Sn2Si3Ge5 [I-4m2, no. 119] by PBEsol (remark: doubtful: the gap is so narrow that the bands may be crossed or inverted) => computed E_gap 0.05 eV
MgAgAs-type YAuPb, (110)-oriented surface, 14.3 Å thick by revPBE => average DOS within approximately ±0.2 eV of the Fermi level 0.379 states/eV per atom
Na4Pd9Sn3 [Pm-3m] by r²SCAN => mass per unit volume 8.41 g/cm3, cohesive energy Ec 3.50 eV/atom, N(EF) 0.38 per eV per atom
Hg2MoTe2O8 [C2/c, no. 15] by HSE06 => ΔHf -1.09 eV/atom
Li2AuZn [F-43m] by r²SCAN, from the optical spectrum => intraband plasma frequency 7.60 eV
δ-UO3, (100)-oriented surface by r²SCAN+rVV10 => surface ionisation energy I at the semilocal level 7.18 eV, surface semi-local DFT electron affinity (EA) 5.34 eV
graphite (C) [P63/mmc], sheet, 3 layers by LDA => cleaving energy 0.14 J/m²
rock-salt ScSb by PBEsol => lattice parameter a 5.802 Å, mass per unit volume 5.669 g/cm3, mean NN distance 2.901 Å, average distance d_avg from Sb to the 6 nearest atoms 2.901 Å [lab value: a = 5.859 Å (NaCl type)]
low quartz (SiO2) by PBEsol (remark: without LO-TO splitting) => ω_max(Γ) 1140 cm^-1 [lab value: highest zone-centre phonon 1157 cm⁻¹ (1.5 K, infrared reflectivity fit)]
Li2Y2CdTe5 [R3m] by HSE06 => ΔHf -1.31 eV/atom
TiGe [P6_3mc, no. 186], lattice fixed to that of SnGe by HSE06 => computed E_gap 1.04 eV
NaCl-type LiH, uniaxially strained by +2% along [111] by HSE06@PBE => computed E_gap 3.99 eV